Calculated properties

In experiments on unstrained TiO2 (Pnma), the volume is 11.43 Å³/atom (diffraction). According to GFN1-xTB (tight binding), ramsdellite titania (Pnma, No. 62) (+1.5% uniaxial strain parallel to [010]) has a mean atomic volume of 9.9 A^3/atom. At the r2SCAN+rVV10 level, LaSi3As5 (P21, No. 4) shows a mean atomic volume of 23.1 A^3/atom. According to r²SCAN, Ag3Mg2RuO6 (C2/m, No. 12) has a mean atomic volume of 11.7 A^3/atom. At the r²SCAN level, SrIr (Cmcm) shows a mean atomic volume of 27.9 A^3/atom. At the r2SCAN+SOC level, ordered Sr2As0.5P0.5 (Cmcm, No. 63) shows a mean atomic volume of 32.0 A^3/atom. According to SevenNet-0 (machine-learned potential), ScWF6 (Fm-3m, No. 225) has a mean atomic volume of 18.0 A^3/atom. In experiments on unstrained SiO2 (C2/c), the volume is 12.67 Å³/atom (298 K, diffraction). At the MACE-MPA-0 (machine-learned potential) level, moganite (silicon dioxide) (biaxially strained by +1% in the (010) plane) shows a mean atomic volume of 14.0 A^3/atom. At the GAM level, SnPbGe3Si3 (Pm) (+1.6% biaxial strain in the (001) plane) shows a mean atomic volume of 27.1 A^3/atom. According to PBEsol, Al8P4As3Sb (P3m1, No. 156) (-1.5% uniaxial strain parallel to [11-20]) has a mean atomic volume of 22.1 A^3/atom. According to r²SCAN, V6NbMo (Amm2) has a mean atomic volume of 14.1 A^3/atom. According to r2SCAN+rVV10, C32H28Br2N8O2 (P-1) has a mean atomic volume of 10.5 A^3/atom. According to r²SCAN, BaMo2O4(AsO4)2 (P21/c, No. 14) has a mean atomic volume of 14.6 A^3/atom.